First-principles data

We ran r²SCAN+D3(BJ) on Si2HCl5 (P21/c) and found that its lattice parameter a is 7.173 Å, its b-axis length is 12.42 Å, its length of lattice vector c is 9.821 Å, its density is 1.863 g cm⁻³, its mean distance to the closest neighbouring atom is 1.898 Å and its lattice parameter β (conventional cell) is 107.1 degrees.
When Cd incorporated on the Al sublattice (next to 1 Al and 4 Au) in Ba2Au2Al6Si3 (I4mm) (sublattice concentration 1/12) is calculated with DFT-r2SCAN, the lattice parameter a is 4.455 Å, the length of lattice vector c is 27.49 Å, the average distance from the dopant site to its 5 nearest neighbors is 2.802 Å and the ΔV/V (per-atom volumes) is 1.027 %.
We ran DFT-r2SCAN on Sr2Zn3Al (P-6m2) and found that its lattice parameter a is 4.538 Å, its length of lattice vector c is 8.595 Å, its density is 4.316 g cm⁻³, its mean distance to the closest neighbouring atom is 2.869 Å, its shortest Zn–X distance (X in the first shell) is 2.620 Å and its longest Zn–neighbour distance in the first coordination sphere is 2.620 Å.
We ran DFT-PBEsol on Gd3GaO (Pm-3m) (remark: not the ground state) and found that its lattice parameter a is 4.698 Å, its density is 8.927 g cm⁻³, its mean distance to the closest neighbouring atom is 2.544 Å and its average nearest-neighbor distance around O (CN = 6) is 2.349 Å.
We ran DFT-r2SCAN on Rb substituting for Cs (site 2 of 3) in Cs3KS2 (P-4m2) (1 in 12) and found that its lattice parameter a is 5.647 Å, its length of lattice vector c is 7.980 Å, its average distance from the dopant site to its 4 nearest neighbors is 3.461 Å and its ΔV/V (per-atom volumes) is -0.802 %.
We ran DFT-r2SCAN on Be incorporated on the Mg sublattice (6-fold site) in Mg2ZnAs2 (P3m1) (sublattice concentration 1/12) and found that its lattice parameter a is 4.116 Å, its length of lattice vector c is 6.826 Å, its average distance from the dopant site to its 6 nearest neighbors is 2.536 Å and its ΔV/V (per-atom volumes) is 0.385 %.
When NbSn2SSe5 (P3m1) (at a pressure of 1.5 GPa) is calculated with r²SCAN+D3(BJ), the lattice parameter a is 3.671 Å, the length of lattice vector c is 17.91 Å, the density is 6.017 g cm⁻³, the mean distance to the closest neighbouring atom is 2.633 Å, the shortest Nb–X distance (X in the first shell) is 2.629 Å and the longest Nb–neighbour distance in the first coordination sphere is 2.631 Å.
We ran DFT-HSE06 on GaAl6Sb4As3 (R3m) ((0001) plane strained biaxially by +3%) and found that its lattice parameter a is 4.339 Å, its length of lattice vector c is 71.38 Å, its density is 4.039 g cm⁻³, its mean distance to the closest neighbouring atom is 2.570 Å, its shortest As–X distance (X in the first shell) is 2.467 Å and its longest As–neighbour distance in the first coordination sphere is 2.602 Å.
When MnRh2In (P4/mmm) (-2% biaxial strain in the (001) plane) is calculated with DFT-r2SCAN, the lattice parameter a is 3.068 Å, the length of lattice vector c is 6.364 Å, the density is 10.41 g cm⁻³, the mean distance to the closest neighbouring atom is 2.666 Å, the shortest In–X distance (X in the first shell) is 2.741 Å and the longest In–neighbour distance in the first coordination sphere is 3.182 Å.
We ran DFT-r2SCAN on Hf3AlN (Cmcm) and found that its lattice parameter a is 3.307 Å, its b-axis length is 11.35 Å and its length of lattice vector c is 8.858 Å.
We ran DFT-r2SCAN on Y3Sc2InN6 (P4mm) and found that its lattice parameter a is 3.364 Å and its length of lattice vector c is 14.14 Å.
We ran DFT-r2SCAN on Ir5Ge2Si3 (P2/m) (at 4.5 GPa) and found that its lattice parameter a is 6.535 Å, its b-axis length is 2.851 Å, its length of lattice vector c is 7.388 Å, its density is 14.48 g cm⁻³, its mean distance to the closest neighbouring atom is 2.527 Å and its ⟨d⟩ from the Ir site to its 12 NNs is 2.707 Å.
We ran DFT-r2SCAN on Cu substituting for Co in CoNi (R-3m) (5.56% Cu) and found that its lattice parameter a is 2.464 Å, its length of lattice vector c is 24.25 Å, its average distance from the dopant site to its 12 nearest neighbors is 2.484 Å and its ΔV/V (per-atom volumes) is 0.128 %.
When copper aluminum diselenide (Pm) (at a pressure of 0.5 GPa) is calculated with rVV10, the lattice parameter a is 3.924 Å, the b-axis length is 3.924 Å, the length of lattice vector c is 5.613 Å, the density is 4.775 g cm⁻³ and the mean distance to the closest neighbouring atom is 2.503 Å. As measured, CuAlSe2 (chalcopyrite, I-42d) at ambient pressure has a density of 4.7 g/cm³.
When cerussite (lead carbonate) is calculated with B3LYP, the lattice parameter a is 6.342 Å, the b-axis length is 5.236 Å and the length of lattice vector c is 8.576 Å. When PbCO3 (Pnma) is measured, a = 5.182, b = 8.495, c = 6.144 Å (aragonite type, single crystal, 300 K, Pmcn setting, single-crystal XRD, on the paper's own axes).
We ran DFT-r2SCAN on lanthanum fluoride selenide (P-6m2) and found that its lattice parameter a is 4.194 Å, its length of lattice vector c is 4.202 Å, its density is 6.144 g cm⁻³ and its mean distance to the closest neighbouring atom is 2.683 Å.
We ran DFT-r2SCAN on Nb5Rh (P2/m) and found that its lattice parameter a is 4.603 Å, its b-axis length is 3.270 Å, its length of lattice vector c is 7.224 Å, its density is 9.139 g cm⁻³, its mean distance to the closest neighbouring atom is 2.781 Å and its average nearest-neighbor distance around Rh (CN = 8) is 2.803 Å.
When titanium orthosilicate (Pmmm) ((001) plane strained biaxially by -1%) is calculated with DFT-PBEsol, the lattice parameter a is 2.769 Å, the b-axis length is 6.198 Å, the length of lattice vector c is 6.312 Å, the density is 4.290 g cm⁻³, the mean distance to the closest neighbouring atom is 1.824 Å and the shortest Ti–X distance (X in the first shell) is 1.868 Å.
We ran DFT-r2SCAN on GaAl3N3Sb (Cm) (remark: doubtful: two programs disagree under PBEsol) and found that its lattice parameter a is 12.47 Å, its length of lattice vector c is 6.713 Å and its lattice parameter β (conventional cell) is 112.8 degrees.
When RuNi2Cu3 (Pm) is calculated with DFT-r2SCAN, the lattice parameter a is 4.395 Å, the b-axis length is 2.525 Å, the length of lattice vector c is 6.226 Å, the density is 9.832 g cm⁻³, the mean distance to the closest neighbouring atom is 2.489 Å and the lattice parameter β (conventional cell) is 90.21 degrees.
We ran DFT-r2SCAN on Hg incorporated on the Ga sublattice in ordered In0.75Ga0.25Te (Cmmm) (sublattice concentration 1/4) and found that its lattice parameter a is 8.707 Å, its b-axis length is 12.33 Å, its length of lattice vector c is 4.363 Å, its average distance from the dopant site to its 6 nearest neighbors is 3.121 Å and its ΔV/V (per-atom volumes) is 0.480 %.
We ran DFT-HSE06 on Cu incorporated on the Si sublattice in monoclinic strontium orthosilicate (sublattice concentration 1/4) and found that its lattice parameter a is 5.727 Å, its b-axis length is 7.124 Å, its length of lattice vector c is 11.02 Å, its average distance from the dopant site to its 4 nearest neighbors is 1.796 Å and its ΔV/V (per-atom volumes) is 1.639 %.
When hexagonal perovskite Ba5Nb4O15 is calculated with DFT-HSE06, the lattice parameter a is 5.792 Å and the length of lattice vector c is 11.816 Å. Experiment gives it a = 5.79, c = 11.75 Å (Ba5Ta4O15 type).
When CaSc2Pt3 (P4/mmm) (-3% [001] uniaxial strain) is calculated with DFT-r2SCAN, the lattice parameter a is 3.353 Å, the length of lattice vector c is 9.987 Å, the density is 10.58 g cm⁻³, the mean distance to the closest neighbouring atom is 2.829 Å, the shortest Pt–X distance (X in the first shell) is 2.756 Å and the longest Pt–neighbour distance in the first coordination sphere is 3.353 Å.